Computed values

crystal; symmetry; system; theory; remark; result; experimental value
Tl₂SrPuCl₈; P-1; -; r²SCAN+U; -; saturation magnetisation μ_0M_s 0.11 T; -
C₂₀H₂₂CuO₄; P-1; -; r²SCAN+rVV10 shifted to the HSE06 gap; -; "refractive index (589 nm, 42° from c) 1.54; refractive index for 589 nm light polarised at an angle of 41° to the b-axis 1.91; refractive index at 589 nm in a direction 41° from the a axis 2.23"; -
C14H16CoN6O4S2; P-1; -; r²SCAN+rVV10; -; saturation magnetisation μ_0M_s 0.079 T; -
RaCdSiS₄; Ama2; -; r²SCAN+rVV10; -; calculated direct gap E_g^dir 3.33 eV; -
FeTiO₃; P-1; -; hybrid DFT (HSE06); -; "highest Γ-point phonon frequency without LO–TO splitting (HSE06) 706 1/cm; band strength A of the most intense infrared absorption with the HSE06 hybrid functional 938 km/mol per formula unit; HSE06 total integrated infrared absorption intensity per unit volume 115.41 km/mol per Å³; fraction of the total IR intensity in the strongest line (HSE06) 15 %"; FeTiO3 (ilmenite, R-3): highest zone-centre phonon 681.7 cm⁻¹ (300 K, Raman spectroscopy)
Zr₆IrPt; I4/mmm; -; DFT (r2SCAN); -; "optical dielectric constant (real part, 633 nm) -12; ε″(633 nm) 26"; -
SrAg₅Ga₂; Immm; -; DFT (r2SCAN); -; "magnitude of C_Q(Ga) 22.7 MHz; highest zero-field quadrupole resonance frequency of the Ga nuclei 12.4 MHz"; -
Pb₈S₁₁; C2; temperature: 300, bands: hse06, carriers: holes, doping: 19; strained cells' stresses (r²SCAN+rVV10); -; longitudinal elastic constant supplied to AMSET 65 GPa; -
ordered Al₀.₅Ga₀.₅; R-3m; -0.5% equibiaxial strain in (0001); MACE-MPA-0 (machine-learned potential); -; lowest zone-center optical phonon frequency (negative if imaginary) 79.77 1/cm; -
diamond-cubic C; Fd-3m; Inᵢ diffusion, q = +1; DFT (r2SCAN); "In r2SCAN a form with the displaced host atom further from the guest, or the host further rearranged, lies up to 0.6 eV below the lowest compact form; At the highest saddle the closed shell isn't the lowest electronic state; If the spin changes on the way, to 2 unpaired electrons, the barrier in r2SCAN could be as low as 4.68 eV; If the spin changes on the way, to 2 unpaired electrons, the barrier in HSE06 could be as low as 4.81 eV"; 3D migration barrier 4.89 eV; -
amorphous Ga0.8Al0.2O1.5 on monolayer MoTe2; -; -; r²SCAN with hybrid band edges; "a learned potential made the glass; this method failed its lab check"; "conduction-band offset ΔE_c (Ga₀.₈Al₀.₂O₁.₅ relative to MoTe₂) -0.20 eV; valence-band offset ΔE_v (hole barrier) 3.839 eV"; -
LaAuGa3; I4mm; -; DFT (r2SCAN); -; "occupation n_5d per La atom 2.1; E_F-referenced center of mass of the occupied La 5d partial DOS -2.49 eV; occupation n_4f per La atom 0.2; E_F-referenced center of mass of the occupied La 4f partial DOS -1.65 eV; occupation n_5d per Au atom 9.5; E_F-referenced center of mass of the occupied Au 5d partial DOS -5.48 eV"; -